## tetragonal InTiZnZr (P4mm)
HISS results
remark: without LO-TO splitting
highest Γ-point phonon frequency: 222 cm^-1

## rhombohedral CH6F6N3As (R-3m), under 6 GPa
HSE06+D3(BJ) results
remark: without LO-TO splitting
highest Γ-point phonon frequency: 3769 cm^-1

## tetragonal CaIr2PSi (I4mm)
PET-OMat-S (machine-learned potential) results
remark: without LO-TO splitting
highest Γ-point phonon frequency: 466 cm^-1

## rhombohedral Cl6In2MnPb (R-3)
MACE-MPA-0 (machine-learned potential) results
remark: without LO-TO splitting
highest Γ-point phonon frequency: 237 cm^-1

## rhombohedral GeSc2Se4 (R3m)
r2SCAN+rVV10 results
remark: without LO-TO splitting
highest Γ-point phonon frequency: 299 cm^-1

## orthorhombic CGeV3 (Cmcm)
r2SCAN results
remark: without LO-TO splitting
highest Γ-point phonon frequency: 724 cm^-1

## orthorhombic AlAs2Na3 (Ibam)
HSEsol results
remark: without LO-TO splitting
highest Γ-point phonon frequency: 369 cm^-1

## tetragonal MnPd4Ti3 (P4/mmm)
r2SCAN results
remark: without LO-TO splitting
highest Γ-point phonon frequency: 340 cm^-1

## monoclinic ordered Ba0.5Sr0.5MoO4 (Pm), -0.8% isotropic strain within the (100) plane
PBEsol results
remark: without LO-TO splitting
highest Γ-point phonon frequency: 912 cm^-1
measured: unstrained Ba0.5Sr0.5MoO4 (alloy, I41/a): highest zone-centre phonon 892 cm⁻¹ (FT-Raman)

## monoclinic ordered Zr0.5Ti0.5V2Mo3 (C2/m)
HSE06 results
remark: without LO-TO splitting
highest Γ-point phonon frequency: 290 cm^-1

## tetragonal ordered CuIn0.5Al0.5S2 (I-42m), uniaxial strain ∥ [001]: -3%
PET-OMAD-S (machine-learned potential) results
remark: without LO-TO splitting
highest Γ-point phonon frequency: 443 cm^-1

## monoclinic Ga2O8V3 (C2/c)
r2SCAN+U results
remark: without LO-TO splitting
highest Γ-point phonon frequency: 753 cm^-1

## cubic CHf3N3Ru (Pm-3m)
PBEsol results
remark: without LO-TO splitting
highest Γ-point phonon frequency: 612 cm^-1

## SrO3 (Aea2), at 5 GPa
PBEsol results
remark: without LO-TO splitting
highest Γ-point phonon frequency: 930 cm^-1

## triclinic C20H10N4S2 (P-1), under 3 GPa
PET-OMat-S+D3(BJ) (machine-learned potential) results
remark: without LO-TO splitting
highest Γ-point phonon frequency: 3187 cm^-1

## orthorhombic InPt4 (Imma)
PET-OMat-S (machine-learned potential) results
remark: without LO-TO splitting
highest Γ-point phonon frequency: 185 cm^-1